Simulation summary

| Formula | Symmetry | Functional | Mean atomic volume [Å³ per atom] | measured |
|---|---|---|---|---|
| HgGa4As4S | R3m, #160 | HISS | 22.9 | - |
| CsIn2Sb2 | P-3m1, #164 | r2SCAN+rVV10 | 37.5 | - |
| RbSr2RuO5 | Immm | DFT (r2SCAN) | 15.4 | - |
| Ti3CuC | Pm-3m, #221 | DFT (r2SCAN) | 14.0 | - |
| Cu6AlGe | P-6m2 | DFT-PBEsol | 12.1 | - |
| Ca2Pd4ZnSi3 | P-4m2, #115 | DFT (r2SCAN) | 17.7 | - |
| InVO4 | P-1, #2 | r2SCAN+rVV10 | 10.9 | InVO4 (Cmcm): volume = 13.53 Å³/atom (diffraction) |
| NbTa2W3 | P-3m1, #164 | SCAN+rVV10 | 16.4 | - |
| Ca2Ti2SnSiO10 | C2, #5 | DFT-PBEsol | 12.3 | - |
| Zn4B6O12Te | I-43m, #217 | DFT (r2SCAN) | 10.1 | - |
| Cu2Pt(NH3)2(CN)6 | P-3m1, #164 | r2SCAN+rVV10 | 12.8 | - |
| NaCl-type TlBr | - | r2SCAN+rVV10 | 36.1 | TlBr (Pm-3m): volume = 31.52 Å³/atom (diffraction) |
| NbWSi | Pnma | DFT (r2SCAN) | 15.5 | - |
| Sm2AlS | Cmcm | DFT (r2SCAN) | 24.6 | - |
| Sr5Ga2 | C2/c, #15 | r2SCAN+D3(BJ) | 39.7 | - |
| Mg4Te5O3 | R3, #146 | PET-OMAD-S (machine-learned potential) | 19.6 | - |